First-principles data

crystal & symmetry & system & functional & remark & result & measured \\
\hline
HfWSi & F-43m & - & r2SCAN & - & width of the hyperbolic range of photon energy 0.00 eV; chroma C* 14; lightness L* 85; redness a* 1; yellowness b* 14; least plasma energy over polarisations 3.15 eV & - \\
LiLaSnSi & Cmcm & pair: Si Sn & PET-MAD scaled to r2SCAN, in a cluster expansion on structures that the potential relaxed and DFT didn't & - & disordering temperature by a learned potential's cluster expansion, scaled to DFT 1498 K; share of antisites at 1000 K by a learned potential's cluster expansion, scaled to DFT 8.3 %; ordering energy by a learned potential's cluster expansion, scaled to DFT 43 meV per atom & - \\
NiAgCu$_{2}$ & P4/mmm & - & MACE-MPA-0 (machine-learned potential) & - & energy of formation 0.14 eV/atom & - \\
Y$_{2}$NiPt & Fm-3m & - & r2SCAN & - & density 8.85 g/cm³; energy above competing phases 62 meV/atom; cohesive energy 5.44 eV/atom; states at Fermi level 0.60 per eV per atom & - \\
LuBiO$_{2}$Cl$_{2}$ & P4mm & - & r2SCAN & - & volume 17.4 Å³/atom & - \\
Mn$_{2}$F$_{5}$ & C2/c & - & PBE+U & the magnetic order is undecided & net moment 0.14 μB/atom & - \\
VMoSe$_{3}$S & P3m1 & fixed WMoSe$_{3}$S cell & PBEsol & - & computed band gap 0.00 eV & - \\
Co$_{2}$Mn$_{3}$F$_{10}$ & C2/m & - & r2SCAN+U & - & volume 12.3 Å³/atom & - \\
KC$_{4}$N$_{3}$ & R3m & - & HSE06 & - & computed least direct gap 3.43 eV & - \\
ordered In$_{0.5}$Ga$_{0.5}$N & R-3m & - & PBEsol & - & volume 10.9 Å³/atom & - \\
NaCoF$_{4}$ & P1 & - & r2SCAN+U & - & density 3.43 g/cm³; energy above competing phases 56 meV/atom & - \\
NaAg$_{2}$SbCl$_{6}$ & R-3 & temperature: 300 & PET-OMAD, anharmonic (SCPH) (on a structure that the potential relaxed and DFT didn't) & - & lowest static frequency in the superlattice at 300 K by SCPH in a learned potential 5 cm⁻¹; static frequency of the softest mode that doubles the cell at 300 K by SCPH in a learned potential 5 cm⁻¹; anharmonicity σ at 300 K by SCPH in a learned potential 0.50; vibrational free energy at 300 K by SCPH in a learned potential -60.0 meV per atom & - \\
NiAs-type PtBi & - & - & r2SCAN & - & volume 23.0 Å³/atom & volume 22.13 Å³/atom (diffraction) \\
Ge4SSe3 & Pm & - & rev-vdW-DF2 & - & computed band gap 0.74 eV & GeS0.25Se0.75 (alloy, Pnma): band gap 1.27 eV (nanostructure, diffuse reflectance) \\
Cs$_{2}$S & Pbca & - & r2SCAN & - & energy above competing phases 39 meV/atom & - \\
GaBP$_{2}$ & P-4m2 & - & HSE06@PBE & - & computed band gap 1.07 eV & - \\
NaRhO$_{2}$ & R-3m & temperature: 300, grain: 20 & Boltzmann equation in PET-MAD, on a structure that the potential relaxed and DFT didn't & - & share of the lattice thermal conductivity that is tunnelling between modes at 300 K by the Boltzmann equation in a learned potential 0.0 %; share of the heat-carrying phonons' scattering that is by four-phonon collisions at 300 K by the Boltzmann equation in a learned potential 10 %; free path beyond which half of the heat is carried at 300 K by the Boltzmann equation in a learned potential 67.6 nm; mean lattice thermal conductivity in grains of 20 nm at 300 K by the Boltzmann equation in a learned potential 10.61 W/(m K) & - \\
Ba3PbN & P4/mmm & - & r2SCAN & the magnetic order is undecided & largest atomic moment 0.32 μB; magnetisation 0.06 T; size of the spin polarisation at Fermi level 71 %; lead of parallel spins over the best other order 0.0 meV per magnetic atom & - \\
HfSiC2 & P3m1 & +3% uniaxial strain along [1-100] & PBEsol & - & lowest optical phonon at the zone centre (negative if imaginary) 165.7 cm⁻¹; mean lattice thermal conductivity at 300 K 36.61 W/(m K); lattice thermal conductivity across the c axis at 300 K 41.94 W/(m K); mean lattice thermal conductivity at 300 K with a single isotope of each element 37.38 W/(m K) & - \\
Na$_{2}$MgSe$_{2}$ & Pbcn & - & r2SCAN+rVV10 & - & net moment 0.00 μB/atom & - \\
KC3 & P-3m1 & - & r2SCAN & - & net moment 0.00 μB/atom & - \\
ZnSe & P6$_{3}$/mmc & - & PBEsol & - & volume 18.5 Å³/atom & ZnSe (F-43m): volume 22.76 Å³/atom (diffraction) \\
double perovskite Sr$_{2}$ScTaO$_{6}$ & P2$_{1}$/c & - & r2SCAN & - & computed least direct gap 4.05 eV & - \\
wurtzite AlN & P63mc & - & r2SCAN+D3(BJ) & - & computed smallest direct gap 4.906 eV & band gap 6.2 eV (2H, 300 K) \\